Simulation summary

* TiW2Se2S4 [P3m1]: HSE06 calculated min. direct gap 0.90 eV, calculated Eg (with SOC) 0.17 eV, calculated minimum direct band gap with spin-orbit coupling 0.90 eV
* bismuth orthosilicate (Bi4Si3O12) [I-43d, no. 220]: B3LYP calculated min. direct gap 5.75 eV [measured: optical gap = 4.35 eV (single crystal, transmission cut-off wavelength)]
* lithium orthotantalate (Li3TaO4) [I-43m, no. 217]: r2SCAN calculated min. direct gap 5.03 eV [measured: Li3TaO4 (alloy, Fm-3m): smallest direct gap = 4.95 eV (diffuse reflectance)]
* Fe3VS4 [P63mc]: HSE06 calculated min. direct gap 1.69 eV
* TlPt2S3 [P-3m1, no. 164]: HSE06 calculated min. direct gap 1.77 eV, density 8.33 g/cc, energy above the convex hull of competing phases -38 meV per atom
* Rb2KPaCl8 [P2/m, no. 10]: r²SCAN+rVV10 calculated min. direct gap 0.62 eV, calculated Eg (with SOC) 0.45 eV
* FeSi-type osmium monosilicide [P213, no. 198], no spin: r2SCAN calculated min. direct gap 0.67 eV [measured: OsSi (P213): band gap = 0.34 eV (direct)]
* KLiHfF6 [P-31c, no. 163]: HSE06 calculated min. direct gap 9.83 eV, calculated Eg (with SOC) 9.77 eV, calculated minimum direct band gap with spin-orbit coupling 9.81 eV
* Cs2PdSeS [Imm2, no. 44]: HSE06 calculated min. direct gap 2.51 eV, calculated Eg (with SOC) 2.01 eV
* CuInUTe3 [Cmcm, no. 63]: HSE06 calculated min. direct gap 1.08 eV
* TlCuZnI4 [I222]: r2SCAN calculated min. direct gap 2.59 eV
* K2Ni2Mo3O12 [P21/c, no. 14]: HSE06 calculated min. direct gap 4.45 eV
* Rb3LiCu2F9 [P-3m1, no. 164]: HSE06 calculated min. direct gap 1.08 eV
* ordered CuGa0.5Al0.5S2 [I-4, no. 82]: HSE06 calculated min. direct gap 2.65 eV
* LaAgCu2F8 [I-4, no. 82]: r2SCAN calculated min. direct gap 1.47 eV
* FeSb2O4 [P42/mbc]: r²SCAN+rVV10 calculated min. direct gap 0.08 eV